DFT results

## Ac2Mg6Si3 (space group P-62m)
DFT-r2SCAN results
volume per atom: 24.2 Å³ per atom

## D0a TiCu3, -3% uniaxial strain along [010]
EAM (force field) results
volume per atom: 13.2 Å³ per atom

## KY(TeO3)2 (space group Pnma)
PBE+D3 results
volume per atom: 17.4 Å³ per atom
expt.: volume 17.39 Å³/atom (298 K, diffraction)

## LiCrSnCl6 (space group P-31c)
r²SCAN+U results
volume per atom: 23.6 Å³ per atom

## Sr2ReN3 (space group Cmce), no spin
DFT-r2SCAN results
volume per atom: 17.1 Å³ per atom

## Ta6RhIr (space group Pm-3)
DFT-r2SCAN results
volume per atom: 17.0 Å³ per atom

## A15 Mo3Si (space group Pm-3n)
DFT-PBEsol results
volume per atom: 14.4 Å³ per atom
expt.: volume 14.58 Å³/atom (diffraction)

## Sn2As2Se5 (space group P3m1)
rev-vdW-DF2 results
volume per atom: 25.0 Å³ per atom

## Ga2PSb (space group Pmc21)
DFT-PBEsol results
volume per atom: 24.0 Å³ per atom

## Y4Mg5Ni2 (space group P2/m)
DFT-r2SCAN results
volume per atom: 24.4 Å³ per atom

## MgRhCuAu (space group F-43m)
DFT-r2SCAN results
volume per atom: 14.5 Å³ per atom

## Pu3Au4Al2 (space group C2/m)
DFT-r2SCAN results
volume per atom: 22.1 Å³ per atom

## akimotoite (MgSiO3) (space group R-3), +0.75% uniaxial strain along [1-100]
DFT-PBEsol results
volume per atom: 8.9 Å³ per atom
expt.: unstrained MgSiO3 (R-3): volume 8.75 Å³/atom (diffraction)

## ZrAuIn (space group F-43m), -1.5% biaxial strain in the (111) plane
DFT (LDA) results
volume per atom: 21.0 Å³ per atom

## InGa2Se4 (space group P-42m)
r²SCAN+rVV10 results
volume per atom: 27.2 Å³ per atom

## Pt2SnGeO2 (space group Pc), 1 + 1 superlattice
DFT-r2SCAN results
volume per atom: 15.2 Å³ per atom

## RbFeS2 (space group C2/c)
r²SCAN+rVV10 results
volume per atom: 26.1 Å³ per atom

## NiAgIn4 (space group P4/mmm), at 1.5 GPa
DFT-PBEsol results
volume per atom: 20.8 Å³ per atom

## NaRhTe2 (space group R3m)
DFT-HSE06 results
volume per atom: 25.5 Å³ per atom

## corundum-type Mg4Ta2O9 (space group P-3c1), at 12 GPa
MACE-MPA-0 (machine-learned potential) results
volume per atom: 10.4 Å³ per atom
expt.: Mg4Ta2O9 (P-3c1) at ambient pressure: volume 10.82 Å³/atom (diffraction)

## corundum-type Mg4Nb2O9
DFT-PBE results
volume per atom: 11.1 Å³ per atom
expt.: volume 10.79 Å³/atom (diffraction)

## Rb2Au2Pb (space group C2/c)
DFT-r2SCAN results
volume per atom: 33.3 Å³ per atom

## NbAu2Co (space group P4/mmm)
DFT-PBEsol results
volume per atom: 15.5 Å³ per atom

## CdPbTe2 (space group R3m)
HISS results
volume per atom: 40.2 Å³ per atom

## ScAuGe (space group P63mc)
DFT-r2SCAN results
volume per atom: 18.7 Å³ per atom
expt.: volume 18.34 Å³/atom (diffraction)

## In2Al3As3P2 (space group Imm2), at 6 GPa
DFT-r2SCAN results
volume per atom: 22.3 Å³ per atom

## WTaC2 (space group Pmm2)
DFT-r2SCAN results
volume per atom: 10.9 Å³ per atom

## BeMnSe2 (space group I-42d)
SevenNet-0 (machine-learned potential) results
volume per atom: 20.8 Å³ per atom

## Li2AgReCl8 (space group P2/m)
r²SCAN+rVV10 results
volume per atom: 21.7 Å³ per atom

## WTe2 (space group P-6m2), -1% biaxial strain in the (0001) plane
rev-vdW-DF2 results
volume per atom: 25.7 Å³ per atom

## Al2NP (space group P-4m2)
PET-OMAD-S (machine-learned potential) results
volume per atom: 14.8 Å³ per atom

## Sc4InGaN2 (space group P-6m2)
PET-OMat-S (machine-learned potential) results
volume per atom: 16.7 Å³ per atom